Within r2SCAN meta-GGA, intermetallic Cr6NiRh5 in No. 71 is found to have a cohesive energy of 4.52 eV/atom, a states at Fermi level of 1.04 per eV per atom, an unenhanced Sommerfeld coefficient of 29.4 mJ/(mol K²) and a density of 9.21 g/cm³.

Within r2SCAN meta-GGA, VAl2 in I41/amd is found to have a cohesive energy of 4.20 eV/atom, a states at Fermi level of 0.45 per eV per atom, an unenhanced Sommerfeld coefficient of 3.18 mJ/(mol K²) and a density of 4.04 g/cm³.

Hg5InI (mercury indium iodide) in No. 44 was studied in r2SCAN meta-GGA, where its cohesive energy equals 0.95 eV/atom, its states at Fermi level equals 0.11 per eV per atom, its unenhanced Sommerfeld coefficient equals 1.89 mJ/(mol K²), its density equals 9.34 g/cm³ and its formation energy with spin-orbit coupling equals -0.071 eV/atom.

Within r2SCAN meta-GGA, intermetallic V2GaAl2 in No. 15 is found to have a cohesive energy of 4.11 eV/atom, a states at Fermi level of 0.43 per eV per atom, an unenhanced Sommerfeld coefficient of 5.05 mJ/(mol K²) and a density of 5.10 g/cm³.

V15Ru in Pm-3m was studied in r2SCAN meta-GGA, where its cohesive energy equals 4.87 eV/atom, its states at Fermi level equals 1.41 per eV per atom, its unenhanced Sommerfeld coefficient equals 53.3 mJ/(mol K²) and its density equals 6.76 g/cm³.

TaSe2 (tantalum selenide) in No. 166 was studied in r2SCAN+rVV10, where its cohesive energy equals 5.49 eV/atom, its states at Fermi level equals 0.54 per eV per atom, its unenhanced Sommerfeld coefficient equals 3.84 mJ/(mol K²), its density equals 8.33 g/cm³ and its formation energy with spin-orbit coupling equals -0.901 eV/atom. When it is measured, the density is 8.593 g/cm³ (CdCl2 type, powder, X-ray density). When TaSe2 (P63/mmc) is measured, the Sommerfeld coefficient is 4.5 mJ/(mol K²) (with the Fermi surface partly gapped by charge-density waves, from the heat capacity).

Within r2SCAN+rVV10, BiSb2 (bismuth antimonide) in No. 8 is found to have a cohesive energy of 2.71 eV/atom, a states at Fermi level of 0.05 per eV per atom, an unenhanced Sommerfeld coefficient of 0.33 mJ/(mol K²), a density of 7.73 g/cm³ and a formation energy with spin-orbit coupling of 0.018 eV/atom. When BiSb2 (R-3m) is measured, the density is 7.864 g/cm³ (282.85 K, specific gravity of Bi-Sb alloy).

BaMgSb2 (barium magnesium antimonide) in No. 129 was studied in r2SCAN+rVV10, where its cohesive energy equals 3.34 eV/atom, its states at Fermi level equals 0.13 per eV per atom, its unenhanced Sommerfeld coefficient equals 1.24 mJ/(mol K²), its density equals 5.25 g/cm³ and its formation energy with spin-orbit coupling equals -0.935 eV/atom.